Calculated properties

1. C12H15NO5 [P21]: r²SCAN+rVV10 shear modulus μ 5.6 GPa, elastic modulus (E) 14.9 GPa, transverse contraction ratio 0.33, density 1.55 g/cm^3, K 13.9 GPa, universal anisotropic index 16
2. intermetallic CaMg2Pt2 [P4/mbm, #127]: r2SCAN shear modulus μ 37.8 GPa, elastic modulus (E) 100 GPa, transverse contraction ratio 0.33, density 8.76 g/cm^3, K 97.0 GPa, universal anisotropic index 1.2
3. CuPt-ordered GaAlAs2 [R3m]: r2SCAN shear modulus μ 46.2 GPa, elastic modulus (E) 115 GPa, transverse contraction ratio 0.24, density 4.48 g/cm^3, K 74.2 GPa, universal anisotropic index 0.47
4. Rb6HgS4 (rubidium mercury sulfide) [P6_3mc, #186]: r²SCAN+rVV10 shear modulus μ 9.9 GPa, elastic modulus (E) 25.9 GPa, transverse contraction ratio 0.31, density 3.83 g/cm^3, K 22.2 GPa, universal anisotropic index 0.29 [experiment: density = 3.8 g/cm³ (hexagonal)]
5. La4Co3CrO12 [P-1]: r²SCAN+U shear modulus μ 91.1 GPa, elastic modulus (E) 234 GPa, transverse contraction ratio 0.28, density 7.16 g/cm^3, K 179 GPa, universal anisotropic index 0.13
6. intermetallic SrY2Ag2Al7 [R-3m, #166]: r2SCAN shear modulus μ 57.8 GPa, elastic modulus (E) 140 GPa, transverse contraction ratio 0.21, density 4.61 g/cm^3, K 81.8 GPa, universal anisotropic index 0.02
7. intermetallic Sc4CuAgGa2 [R-3m, #166]: r2SCAN shear modulus μ 47.9 GPa, elastic modulus (E) 122 GPa, transverse contraction ratio 0.27, density 5.46 g/cm^3, K 90.3 GPa, universal anisotropic index 0.54
8. AlB2-type HfB2 [P6/mmm]: r2SCAN shear modulus μ 253 GPa, elastic modulus (E) 572 GPa [experiment: shear modulus = 223 GPa (ceramic), Young's modulus = 500 GPa (polycrystal)]
9. ZrTi5C6 [C2/m]: r2SCAN shear modulus μ 183 GPa, elastic modulus (E) 442 GPa
10. Bi2GeSe4 [R-3m, #166]: r²SCAN+rVV10 shear modulus μ 24.2 GPa, elastic modulus (E) 60.0 GPa, transverse contraction ratio 0.24, density 7.08 g/cm^3, K 35.8 GPa, universal anisotropic index 1.3
11. Pt7Sn8MoS8 (platinum tin molybdenum sulfide) [P1, #1]: r2SCAN shear modulus μ 58 GPa, elastic modulus (E) 150 GPa
12. Ti3VO6 (titanium vanadium oxide) [R3, #146]: r2SCAN shear modulus μ 86 GPa, elastic modulus (E) 228 GPa
13. intermetallic Hf5MnRh4 [P4/mmm, #123]: r2SCAN shear modulus μ 60.3 GPa, elastic modulus (E) 163 GPa, transverse contraction ratio 0.35, density 13.4 g/cm^3, K 187 GPa, universal anisotropic index 0.16
14. LuTe3 (lutetium telluride) [Cmcm, #63]: r²SCAN+rVV10 shear modulus μ 24.6 GPa, elastic modulus (E) 63.0 GPa, transverse contraction ratio 0.28, density 7.96 g/cm^3, K 42.7 GPa, universal anisotropic index 2.3
15. LaPO [Cmcm, #63]: r2SCAN shear modulus μ 43.9 GPa, elastic modulus (E) 111 GPa, transverse contraction ratio 0.27, density 5.41 g/cm^3, K 78.7 GPa, universal anisotropic index 0.24
16. YRu2As2 (yttrium ruthenium arsenide) [I4/mmm, #139]: r2SCAN shear modulus μ 69.8 GPa, elastic modulus (E) 181 GPa, transverse contraction ratio 0.30, density 8.39 g/cm^3, K 146 GPa, universal anisotropic index 0.35
17. La3Au2As4 (lanthanum gold arsenide) [C2/m, #12]: r²SCAN+rVV10 shear modulus μ 26.8 GPa, elastic modulus (E) 71.3 GPa, transverse contraction ratio 0.33, density 8.32 g/cm^3, K 68.1 GPa
18. intermetallic Sr3LaPd8 [R3m, #160]: r2SCAN shear modulus μ 31.8 GPa, elastic modulus (E) 85.9 GPa, transverse contraction ratio 0.35, density 8.60 g/cm^3, K 95.3 GPa, universal anisotropic index 0.49
19. LuCu2O4 (lutetium copper oxide) [C2/c, #15]: r²SCAN+U shear modulus μ 77 GPa, elastic modulus (E) 202 GPa
20. La2Rh3PdAs4 [P-4m2]: r2SCAN shear modulus μ 44.6 GPa, elastic modulus (E) 120 GPa, transverse contraction ratio 0.35, density 8.73 g/cm^3, K 134 GPa, universal anisotropic index 0.56
21. Cd3UO6 [P21/c]: r2SCAN shear modulus μ 40 GPa, elastic modulus (E) 108 GPa
22. Cd5SeS4 [R3m]: r²SCAN+rVV10 shear modulus μ 16 GPa, elastic modulus (E) 43 GPa
23. TiV2B2N [Pmmn, #59]: r2SCAN shear modulus μ 228 GPa, elastic modulus (E) 540 GPa
24. Sr2InGe (strontium indium germanide) [Amm2, #38]: r2SCAN shear modulus μ 27.4 GPa, elastic modulus (E) 65.6 GPa, transverse contraction ratio 0.20, density 4.64 g/cm^3, K 35.9 GPa, universal anisotropic index 0.12
25. MnFeCrO4 (manganese iron chromium oxide) [P4_122, #91]: r²SCAN+U shear modulus μ 63.1 GPa, elastic modulus (E) 170 GPa, transverse contraction ratio 0.34, density 4.91 g/cm^3, K 180 GPa, universal anisotropic index 0.49
26. MgZnIn2 [R3m]: r2SCAN shear modulus μ 16.9 GPa, elastic modulus (E) 45.3 GPa, transverse contraction ratio 0.34, density 6.00 g/cm^3, K 47.1 GPa, universal anisotropic index 0.37
27. PbTi3O7 [P21/m]: r2SCAN shear modulus μ 73.3 GPa, elastic modulus (E) 189 GPa, transverse contraction ratio 0.29, density 5.74 g/cm^3, K 147 GPa, universal anisotropic index 0.36 [experiment: density = 5790 kg/m³ (monoclinic)]
28. intermetallic Y2CuAu [Amm2, #38]: r2SCAN shear modulus μ 15.1 GPa, elastic modulus (E) 42.5 GPa, transverse contraction ratio 0.41, density 7.98 g/cm^3, K 79.3 GPa, universal anisotropic index 8.9
29. In6S7 [P21/m]: r2SCAN shear modulus μ 22.3 GPa, elastic modulus (E) 57.2 GPa, transverse contraction ratio 0.29, density 4.98 g/cm^3, K 43.6 GPa, universal anisotropic index 0.56
30. intermetallic Y3Au2Al3 [P-62m, #189]: r2SCAN shear modulus μ 29.5 GPa, elastic modulus (E) 79.1 GPa, transverse contraction ratio 0.34, density 6.86 g/cm^3, K 83.6 GPa, universal anisotropic index 3.4
31. intermetallic LaPdZn2 [Cmcm, #63]: r2SCAN shear modulus μ 19.7 GPa, elastic modulus (E) 54.5 GPa, transverse contraction ratio 0.38, density 7.85 g/cm^3, K 72.3 GPa, universal anisotropic index 5.7
32. intermetallic Ti2NbPd [P4/mmm, #123]: r2SCAN shear modulus μ 53.1 GPa, elastic modulus (E) 143 GPa, transverse contraction ratio 0.34, density 7.47 g/cm^3, K 153 GPa, universal anisotropic index 0.62